r²SCAN+U gives Sr3WO6 [I4_1/a, #88] (no spin) a volume of 14.3 Å^3/atom.
r²SCAN+rVV10 predicts that K2U2SnSe6 [C2/m, #12] has a volume of 31.9 Å^3/atom.
rVV10 predicts that Sc4Se3SCl4 [Fmm2] has a volume of 24.6 Å^3/atom.
r2SCAN predicts that Sc3BSe6 [Cmc2_1, #36] has a volume of 21.7 Å^3/atom.
LDA predicts that MgZrAuZn [F-43m, #216] has a volume of 17.1 Å^3/atom.
MACE-MPA-0 (machine-learned potential) predicts that LaNiGa5 [P4/mmm, #123] has a volume of 19.2 Å^3/atom.
TM gives Cu2PtAl3 [Cmmm] a volume of 13.4 Å^3/atom.
rev-vdW-DF2 gives I2Br [C2] (-1% uniaxial strain along [100]) a volume of 38.9 Å^3/atom.
HSE06 gives Li2HgSiTe4 [I-42m, #121] a volume of 30.4 Å^3/atom.
In experiments on CuGaO2 (R-3m), the volume is 11.32 Å³/atom (diffraction). r2SCAN predicts that α-CuGaO2 has a volume of 10.9 Å^3/atom.
PBEsol predicts that Sb4Ta2O11 [P-1, #2] (+1.5% biaxial strain in the (001) plane) has a volume of 14.6 Å^3/atom.
HSE06 predicts that Ti3ZnAl2 [Cmmm, #65] has a volume of 15.8 Å^3/atom.
r2SCAN gives SrLa2Zn2Ga2 [R-3m] a volume of 24.9 Å^3/atom.
PBEsol gives OsRhPtNi [Pmmm, #47] a volume of 13.3 Å^3/atom.
r2SCAN predicts that La2NiIr [Amm2, #38] has a volume of 23.4 Å^3/atom.
PBEsol predicts that Mg2SeS [Pmc2_1, #26] (1 + 1 superlattice) has a volume of 24.3 Å^3/atom.